When Gd2W4O15 (P21/c) is calculated with r2SCAN+U (remark: the magnetic order is undecided), the largest local moment is 6.87 μB, the magnetization is 0.00 T and the min(E_non-FM) − EFM is 0.0 meV per magnetic atom.
We ran r2SCANh on monoclinic RhBa12Na15As16 (Cm) (remark: the magnetic order is undecided) and found that its largest local moment is 0.94 μB and its magnetization is 0.02 T.
When orthorhombic RuSn11O24 (Pmmm) is calculated with DFT-r2SCAN, the largest local moment is 1.18 μB, the magnetization is 0.00 T and the min(E_non-FM) − EFM is -3 meV per magnetic atom.
When monoclinic Al5FeMn4 (C2/m) is calculated with DFT-r2SCAN, the largest local moment is 3.20 μB, the magnetization is 0.00 T, the abs((N_↑ − N_↓)/(N_↑ + N_↓)) at EF is 0.00 % and the min(E_non-FM) − EFM is -36 meV per magnetic atom.
Experimentally, Nb2Cu3O8 (P-1) has an ordered moment of 0.89 μB (for Cu, the larger of two copper sites' moments, at 1.6 K, by neutron diffraction, on a powder). When triclinic Nb2Cu3O8 (P-1) is calculated with r2SCAN+U, the largest local moment is 0.71 μB, the magnetization is 0.00 T and the min(E_non-FM) − EFM is -7 meV per magnetic atom.
When trigonal FeMnN2 (P-3m1) is calculated with DFT-r2SCAN, the largest local moment is 3.24 μB, the magnetization is 0.33 T, the abs((N_↑ − N_↓)/(N_↑ + N_↓)) at EF is 65 % and the min(E_non-FM) − EFM is -112 meV per magnetic atom.
When orthorhombic MnLi2N2 (Ibam) is calculated with DFT-r2SCAN, the largest local moment is 1.55 μB, the magnetization is 0.00 T and the min(E_non-FM) − EFM is -252.1 meV per magnetic atom.
When orthorhombic CoFe14Si (Cmmm) is calculated with DFT-r2SCAN, the largest local moment is 2.80 μB, the magnetization is 2.40 T, the abs((N_↑ − N_↓)/(N_↑ + N_↓)) at EF is 42 % and the min(E_non-FM) − EFM is 98 meV per magnetic atom.
When rhombohedral Co9NbTa2 (R-3m) is calculated with DFT-r2SCAN, the largest local moment is 0.99 μB, the magnetization is 0.46 T, the abs((N_↑ − N_↓)/(N_↑ + N_↓)) at EF is 90 % and the min(E_non-FM) − EFM is 9 meV per magnetic atom.
We ran DFT-r2SCAN on Pr2Fe2O3S2 (I4/mmm) (remark: 4f moments left out) and found that its largest local moment is 3.20 μB, its magnetization is 0.00 T and its min(E_non-FM) − EFM is -49 meV per magnetic atom.
When triclinic NiMgAs2O6 (P1) is calculated with r2SCAN+U, the largest local moment is 1.68 μB and the min(E_non-FM) − EFM is -7 meV per magnetic atom.
We ran DFT-r2SCAN on monoclinic Sc2CuO4 (P21/c) (remark: the magnetic order is undecided) and found that its largest local moment is 0.65 μB, its magnetization is 0.15 T and its min(E_non-FM) − EFM is 0.0 meV per magnetic atom.
When rhombohedral NbTi2C2 (R-3m) is calculated with DFT-r2SCAN, the largest local moment is 0.16 μB, the magnetization is 0.13 T, the abs((N_↑ − N_↓)/(N_↑ + N_↓)) at EF is 1 % and the min(E_non-FM) − EFM is 11 meV per magnetic atom.
When triclinic TiGeNbTe4 (P-1) is calculated with r2SCAN+rVV10, the largest local moment is 0.37 μB, the magnetization is 0.00 T, the abs((N_↑ − N_↓)/(N_↑ + N_↓)) at EF is 0.00 % and the min(E_non-FM) − EFM is -6 meV per magnetic atom.
When orthorhombic Ga2In2Mn3Cd2Bi2Te8 (Pmm2) is calculated with r2SCAN+rVV10 (remark: the magnetic order is undecided), the largest local moment is 4.36 μB, the magnetization is 0.00 T and the min(E_non-FM) − EFM is -73 meV per magnetic atom.
When LaCr3 (P21/m) is calculated with DFT-r2SCAN, the largest local moment is 3.12 μB, the magnetization is 0.00 T and the abs((N_↑ − N_↓)/(N_↑ + N_↓)) at EF is 0.00 %.
We ran r2SCANh on triclinic BeLa7Ca16Sb8O48 (P1) (remark: the magnetic order is undecided) and found that its largest local moment is 0.71 μB.
When Ca2FeMo3O12 (I41/a) is calculated with r2SCAN+U, the largest local moment is 3.59 μB, the magnetization is 0.00 T and the min(E_non-FM) − EFM is -2 meV per magnetic atom.
When Zn2MnWS6 (P1) is calculated with r2SCAN+rVV10, the largest local moment is 2.79 μB and the magnetization is 0.00 T.
When monoclinic NiMgBr4 (C2/m) is calculated with r2SCAN+rVV10, the largest local moment is 1.55 μB, the magnetization is 0.00 T and the min(E_non-FM) − EFM is -5 meV per magnetic atom.
We ran r2SCAN+U on monoclinic Ni2P2O7 (Cc) and found that its largest local moment is 1.73 μB, its magnetization is 0.00 T and its min(E_non-FM) − EFM is -1 meV per magnetic atom.
We ran DFT-r2SCAN on tetragonal ULaO4 (I41/amd) and found that its largest local moment is 0.97 μB, its magnetization is 0.14 T and its min(E_non-FM) − EFM is 5 meV per magnetic atom.
When triclinic Ti4Cu3NaO12 (P-1) is calculated with DFT-r2SCAN, the largest local moment is 0.63 μB, the magnetization is 0.00 T and the min(E_non-FM) − EFM is -5 meV per magnetic atom.
We ran r2SCAN+U on BaMoO3 (P4/mmm) and found that its largest local moment is 1.05 μB, its magnetization is 0.00 T, its abs((N_↑ − N_↓)/(N_↑ + N_↓)) at EF is 0.00 % and its min(E_non-FM) − EFM is -113 meV per magnetic atom.
When rhombohedral In3Rh2Co6Ti4Ge (R-3m) is calculated with DFT-r2SCAN (remark: the magnetic order is undecided), the largest local moment is 1.40 μB, the magnetization is 0.00 T, the abs((N_↑ − N_↓)/(N_↑ + N_↓)) at EF is 0.00 % and the min(E_non-FM) − EFM is -2 meV per magnetic atom.
We ran r2SCAN+U on orthorhombic Cr2GeSeO8 (Cmmm) and found that its largest local moment is 2.33 μB, its magnetization is 0.00 T and its min(E_non-FM) − EFM is -46 meV per magnetic atom.
Experiment gives Co2CaP2 (I4/mmm) an ordered moment of 0.32 μB (for Co, by neutron diffraction, on a powder). We ran DFT-r2SCAN on tetragonal Co2CaP2 (I4/mmm) (remark: the magnetic order is undecided) and found that its largest local moment is 0.74 μB, its magnetization is 0.23 T, its abs((N_↑ − N_↓)/(N_↑ + N_↓)) at EF is 21 % and its min(E_non-FM) − EFM is 4 meV per magnetic atom.
We ran DFT-r2SCAN on orthorhombic Th2CrN3 (Immm) and found that its largest local moment is 2.22 μB, its magnetization is 0.00 T, its abs((N_↑ − N_↓)/(N_↑ + N_↓)) at EF is 0.00 % and its min(E_non-FM) − EFM is -269 meV per magnetic atom.
We ran DFT-r2SCAN on triclinic Pd14NiCsBS2 (P1) (remark: the magnetic order is undecided) and found that its largest local moment is 1.11 μB, its magnetization is 0.08 T, its abs((N_↑ − N_↓)/(N_↑ + N_↓)) at EF is 2 % and its min(E_non-FM) − EFM is 0.0 meV per magnetic atom.
We ran DFT-r2SCAN on tetragonal NbInO2F (P4/mmm) and found that its largest local moment is 0.50 μB, its magnetization is 0.00 T, its abs((N_↑ − N_↓)/(N_↑ + N_↓)) at EF is 0.00 % and its min(E_non-FM) − EFM is -23 meV per magnetic atom.
We ran DFT-r2SCAN on monoclinic WIrAg2O6 (C2) (remark: the magnetic order is undecided) and found that its largest local moment is 0.42 μB, its magnetization is 0.09 T, its abs((N_↑ − N_↓)/(N_↑ + N_↓)) at EF is 100 % and its min(E_non-FM) − EFM is 1 meV per magnetic atom.
We ran DFT-r2SCAN on orthorhombic PtCo2V (Pmmn) (remark: the magnetic order is undecided) and found that its largest local moment is 1.56 μB, its magnetization is 0.00 T and its abs((N_↑ − N_↓)/(N_↑ + N_↓)) at EF is 0.00 %.